Calculated properties

Compound, Space group, System, Functional, Remark, Result, experiment
Sc2AlN3, No. 71, under uniaxial strain of +2.4% in the [010] direction, DD-RSH-CAM, -, computed band gap 1.82 eV, -
Mg2(BO3)F, No. 62, T = 300 K, r2SCAN, -, lattice thermal conductivity (a) 8.4 W/(m K); lattice thermal conductivity (b) 13 W/(m K); lattice thermal conductivity (c) 7.4 W/(m K), -
PdPt3S4, No. 84, -, r2SCAN, -, elastic constant (C16) -20.2 GPa, -
Ag2Zn3F8, C2/m, "Li on Zn's site, site 2a at 0 0 0, in the growth that favours it most", r2SCAN with HSE06 band edges, "further charges may be stable; Its formation energy is below zero at every Fermi level, so either the crystal takes up this defect in bulk, or a competing phase that would limit it isn't listed", formation energy with Fermi level in mid gap -0.72 eV, -
P4/mmm CoPt(001) on P-3m1 HfS2(0001), -, -, r2SCAN+rVV10, -, shortest distance across 2.24 Å; interface dipole -0.637 eV, -
MoSi2(110) [I4/mmm] grown on SrBi2Ta2O9(100) [Cmc2_1], -, -, r2SCAN+rVV10, this method failed a lab check: work of separation, work of separation 1.73 J/m², -
FeRhIn6, No. 31, -, PBEsol, -, energy of formation -0.15 eV/atom, -
HfZrFe2Ir2Al2, No. 115, -, r2SCAN, -, energy above hull 87 meV/atom; cohesive energy 6.03 eV/atom; density 11.62 g/cm³; formation energy with spin-orbit coupling -0.677 eV/atom, -
Rb3TaPo2S2, Fmm2, -, r2SCAN+rVV10, -, field gradient Vzz (Ta) -12.0 ×10²¹ V/m²; field gradient's asymmetry (Ta) 0.61; quadrupole coupling size (Ta) 918 MHz; highest NQR line (Ta) 189 MHz; field gradient Vzz (Po) -20.2 ×10²¹ V/m²; field gradient's asymmetry (Po) 0.96, -
Na2Ti2As2O, No. 139, -, r2SCAN, -, mean phonon frequency (Na) 156 cm-1; mean phonon frequency (Ti) 217 cm-1; mean phonon frequency (As) 149 cm-1; mean phonon frequency (O) 419 cm-1, -
Cs2Rb3Cl5, No. 12, -, r2SCAN+rVV10 shifted to the HSE06 gap, -, refractive index at long wavelengths 1.56; electronic permittivity 2.42; refractive index at 589 nm 1.57; birefringence at long wavelengths 0.007; birefringence at 589 nm 0.007; Abbe number 49, -
Zr2RuGa3 (11-20), No. 194, slab: large, RPBE, -, adsorption energy of O by RPBE -2.551 eV, -
GaAs, -, "Pd migration by the interstitial mechanism, zinc-blende, charge 0", r2SCAN, -, migration barrier (in all three dimensions) 0.11 eV, -
BaAl2As2, No. 14, -, r2SCAN+rVV10, -, "electrons per atom (filled shells, Ba 5p) 6.0; band centre from the valence band top (filled shells, Ba 5p) -13.61 eV; electrons per atom (filled shells, Al 3p) 1.9; electrons per atom (filled shells, As 4s) 1.6; band centre from the valence band top (filled shells, As 4s) -10.43 eV; electrons per atom (filled shells, As 4p) 4.2", -
CsRb4ICl4, No. 44, -, PBEsol, -, transverse speed of sound in a polycrystal 1.494 km/s; elastic Debye temperature 146.2 K, -
wurtzite gallium phosphide, No. 186, pressurized to 1.5 GPa, PBEsol, -, computed band gap 1.34 eV, "GaP (P63mc): band gap 2.19 eV (nanostructure, film, 10 K, photoluminescence excitation)"
tungsten oxytetrabromide, No. 79, -, r2SCAN+rVV10, -, isochoric specific heat at 298 K 0.261 J/(g K), -
LaAg3, No. 63, -, r2SCAN, -, energy of formation -0.26 eV/atom, -
Bi2AlTe2BrCl4, C2/c, -, HSE06, -, computed least direct gap 1.55 eV; computed band gap with spin-orbit coupling 0.66 eV; computed least direct gap with spin-orbit coupling 0.66 eV, -
VCu, No. 221, in the VRu lattice, MS1, -, density of states within about 0.2 eV of the Fermi level 0.731 states/eV per atom; mean Fermi velocity 2.152 10⁵ m/s, -
CsCr5Se8, No. 12, pressurized to 1 GPa, r2SCAN, -, net moment 1.07 μB/atom, -
tetragonal thallium indium ditelluride, No. 140, -, r2SCAN + SOC, "The undoped crystal's own electrons and holes change the coefficient by 10 μV/K or more up to 10¹⁸ per cm³ at 600 K and up to 10¹⁹ at 900 K, and the second set's often at heavier doping and lower temperature too. Those values hang on the gap, and on giving electrons and holes the same relaxation time. r2SCAN usually makes a gap too narrow. HSE06 gives these bands a gap of 0.84 eV", undoped Seebeck coefficient with scattering by density of states (300 K) -404 μV/K; undoped Seebeck coefficient with scattering by density of states (600 K) -75 μV/K; undoped Seebeck coefficient with scattering by density of states (900 K) -10 μV/K, -
SrCa2As2, P-3m1, -, r2SCAN+rVV10, -, isochoric specific heat at 298 K 0.375 J/(g K), -
CaSn2N2, R-3m, -, r2SCAN+rVV10, -, mean on site force constant (Ca) 144 N/m; mean on site force constant (Sn) 136 N/m; mean on site force constant (N) 146 N/m, -
Hf7ZrO16, I-4m2, "(101) surface, ending in 2 O over 2 O and Hf3Zr, from the bulk band edges", HSE06, -, surface ionization energy 8.23 eV, -
Ga3NPAs (010), No. 44, 3.7 Å slab, AM05, -, surface electron affinity 4.05 eV, -
Sc2In, No. 189, -, r2SCAN, -, net moment 0.40 μB/atom, -
ZrTi2AgN, No. 123, -, r2SCAN, -, absorption of a small sphere in water (400 to 700 nm) 16 μm²/μm³; absorption of a small sphere in water (700 to 1350 nm) 4.7 μm²/μm³, -
Ba3Ca, No. 123, -, HSE06, -, computed band gap 0.00 eV, -
Ba4PbSe5, No. 79, -, r2SCAN+rVV10, -, energy above hull 10 meV/atom; cohesive energy 4.59 eV/atom; density 5.48 g/cm³; formation energy with spin-orbit coupling -2.019 eV/atom, -
wurtzite gallium nitride, No. 186, complex of germanium incorporated on the gallium sublattice and interstitial nitrogen, HSE06, -, transition level above valence band (+2/+1) 1.15 eV; transition level below conduction band (+2/+1) 2.05 eV; transition level above valence band (+1/0) 1.81 eV; transition level below conduction band (+1/0) 1.39 eV, -
Ag(111) [Fm-3m] grown on Cu2CdSiSe4(010) [Pmn2_1], -, -, r2SCAN+rVV10, this method failed a lab check: work of separation, work of separation 0.819 J/m², -